Computed values

## LaZn3N3 (P63/mmc)
DD-RSH-CAM with spin-orbit coupling results
calculated energy by which the lowest direct gap exceeds the band gap with the DD-RSH-CAM functional: 0.00 eV

## BaCa3Mg2 (P4/mmm)
DFT-r2SCAN results
net magnetic moment μ: 0.00 μB/atom

## La2NiRh2Si3 (Amm2)
DFT-r2SCAN results
CIE L*: 74
colour parameter a*: 0.00
CIELAB b* (+ yellow, − blue): 2
chroma C*: 2

## K2BeO2 (P21/c)
G₀W₀@r2SCAN results
G0W0 onset of fast impact ionisation for electrons: 11.01 eV
calculated G0W0 quasiparticle gap used in the ionisation rate calculation: 5.93 eV
one-shot GW lifetime of electrons 15 eV above the bottom of the conduction band: 1.73 fs

## Cs3Mo6O2(PO4)2(P2O7)4 (P-1)
DFT-r2SCAN results
T_ord (mean field): 713 K
T_CW: 435 K
spin-wave bandwidth: 384 meV

## Ga2GeS (I-42d)
DFT-r2SCAN results
remark: signs depend on the cell's orientation
electrooptic constant r63: 3.93 pm/V
electrooptic constant r41: 3.28 pm/V

## GdVO4(100) with a Bi2Te2Se(0001) overlayer
r2SCAN+rVV10 results
work of separation W_sep: 0.32 J/m2
shortest film–substrate distance: 3.12 angstrom
interfacial dipole energy: -0.17 eV

## α-Zr (P63/mmc)
revPBE results
compression modulus: 90 GPa
expt.: bulk modulus = 94.9 GPa (hcp)

## Zn4BeS5 (I-4m2)
DFT-r2SCAN results
energy separation to the next conduction band at the CBM: 0.47 eV
minimum splitting between the top two valence bands near the VBM: 0.00 eV
lowest hole effective mass in any crystal direction: 0.66 m0
largest principal effective mass of holes: 0.89 m0
absolute VBM offset between spin channels: 0.00 eV
vertical energy spacing from the valence band edge to the next band below: 0.00 eV

## Mg2ZnS3 (Cc), point defect Al_Zn, optimal growth conditions for forming the defect
r2SCAN with HSE06 band edges results
remark: further charges may be stable
energy of formation for net charge +1 with the electron chemical potential at the VBM: -2.56 eV
energy of formation for net charge -1 with the electron chemical potential at the VBM: 5.40 eV

## Cs3FeI3Br2F (Pc)
r2SCAN+U results
density ρ: 4.11 g/cm³
energy above the convex hull of competing phases: 70 meV atom⁻¹

## Sr2CrZrO6 (I4/m)
r2SCAN+U results
single-crystal elastic constant C16: 10.1 GPa

## Rb2NbF4 (I4/mmm)
DFT-PBEsol results
density ρ: 4.457 g/cm³
average nearest-neighbour interatomic distance: 2.326 angstrom
a-axis lattice constant: 4.250 angstrom
lattice constant c: 14.02 angstrom
⟨d_NN⟩ (Rb site, 9-fold coordination): 2.959 angstrom

## Cs3K2AuAs2 (R-3m)
r2SCAN+rVV10 results
hull distance: 0.0 meV atom⁻¹
energy of cohesion: 2.34 eV per atom
density ρ: 4.84 g/cm³
SOC-corrected formation energy: -0.572 eV per atom

## (101) Rb2TcCl2Br4 surface (I4/mmm), film thickness 5.8 Å
SevenNet-l3i5 (machine-learned potential) results
E_surf: 0.04 J/m2

## NdIr2Si2 (I4/mmm)
DFT-r2SCAN results
average Nd Bader charge: 1.63 e
average Ir Bader charge: -1.52 e
average Si Bader charge: 0.71 e

## La10Si8O3(10-10) with a LaCd(111) overlayer
r2SCAN+rVV10 results
work of separation W_sep: 1.84 J/m2
shortest film–substrate distance: 2.70 angstrom
interfacial contact potential: 0.589 eV

## Cu2CdCl4 (I-42m), temperature: 900, bands: hse06, carriers: electrons, doping: 19
strained cells' levels (r2SCAN, without spin-orbit coupling) results
CBM deformation potential E_def: 1.6 eV

## double perovskite Ca2ScSbO6
DFT-r2SCAN results
high-frequency dielectric constant: 3.89
ionic contribution to the dielectric constant: 13.9
RI: 1.97
Δn: 0.013
sub-bandgap reflectance: 0.107
electronic polarizability: 14.2 Å³ per formula unit

## Sr2Au4Sn3Bi (P-4m2)
DFT-r2SCAN results
5d-projected electron count per Au site in the occupied bands: 9.7
Au 5d-band center vs. E_F (occupied states): -4.88 eV
5s-projected electron count per Sn site in the occupied bands: 1.7
Sn 5s-band center vs. E_F (occupied states): -7.41 eV
5p-projected electron count per Sn site in the occupied bands: 3.2
Sn 5p-band center vs. E_F (occupied states): -2.93 eV

## Sr6As2NS (P21/c)
r2SCAN+rVV10 results
Sr 4d contribution to N(E_F) in states per eV per Sr atom: 0.31
As 4s contribution to N(E_F) in states per eV per As atom: 0.020
As 4p contribution to N(E_F) in states per eV per As atom: 0.094
N 2p contribution to N(E_F) in states per eV per N atom: 0.036
S 3p contribution to N(E_F) in states per eV per S atom: 0.038

## BaIrSnGe2 (I4mm)
DFT-r2SCAN results
optical dielectric constant (real part, 633 nm): -2.8
absorptive part ε_2 of the complex permittivity for 633 nm light: 11

## Cu2HgGeS4 (Pc)
DFT-HSE06 results
atomic volume: 20.3 A^3/atom
expt.: Cu2HgGeS4 (I-42m): volume = 19.84 Å³/atom (diffraction)

## (100) Pd7CuAs2 surface (I4/mmm), film thickness 4.0 Å
DFT-PBEsol results
remark: doubtful
average DOS within approximately ±0.2 eV of the Fermi level: 0.423 states/eV per atom

## NbF5 (niobium pentafluoride) (C2/m)
r2SCAN+rVV10 results
4d-projected electron count per Nb site in the occupied bands: 2.2
barycentre of the filled part of the Nb 4d band referenced to the valence band edge E_v: -2.89 eV
2p-projected electron count per F site in the occupied bands: 5.4
barycentre of the filled part of the F 2p band referenced to the valence band edge E_v: -1.43 eV

## HfRhIn5 (P4/mmm)
DFT-r2SCAN results
CIE L*: 78
colour parameter a*: 2
CIELAB b* (+ yellow, − blue): 0.00
chroma C*: 2

## SrCaIrAl (R3m)
r2SCAN+rVV10 results
calculated E_gap with SO coupling: 0.00 eV

## Hf4Zn2CN (P-3m1)
DFT-r2SCAN results
remark: metallic, and in good metals electrons carry most of the heat
B/G: 1.69
longitudinal sound velocity v_L: 4.74 km/s
shear sound velocity: 2.73 km/s
mean sound speed: 3.03 km/s
characteristic Debye temperature Θ: 359 K
amorphous limit of the lattice thermal conductivity: 0.90 W m⁻¹ K⁻¹

## AgSnBi (F-43m)
DFT-HSE06 results
remark: doubtful: it includes the strain energy of another functional's geometry
ΔE_f: 0.09 eV per atom

## SrCaNi4Sn2 (P-6m2)
DFT-r2SCAN results
ω_p: 4.97 eV
rms Fermi velocity ⟨v_F²⟩^(1/2): 5.78 ×10⁵ m/s
ρλ: 12.0 ×10⁻¹⁶ Ω m²
smallest principal plasma frequency: 2.16 eV
largest intraband plasma frequency: 5.89 eV
resistivity–mean free path product along the best axis: 8.71 ×10⁻¹⁶ Ω m²

## Y2Co2Cu (Immm)
r2SCAN + spin-orbit coupling results
Y orbital moment for magnetization along the a axis: 0.001 Bohr magnetons
Co orbital moment for magnetization along the a axis: 0.065 Bohr magnetons
Co orbital magnetic moment (spin quantization axis along c): 0.066 Bohr magnetons

## ScAu2Zn4 (P42/mnm)
DFT-r2SCAN results
CIE L*: 81
colour parameter a*: 1
CIELAB b* (+ yellow, − blue): -1
chroma C*: 2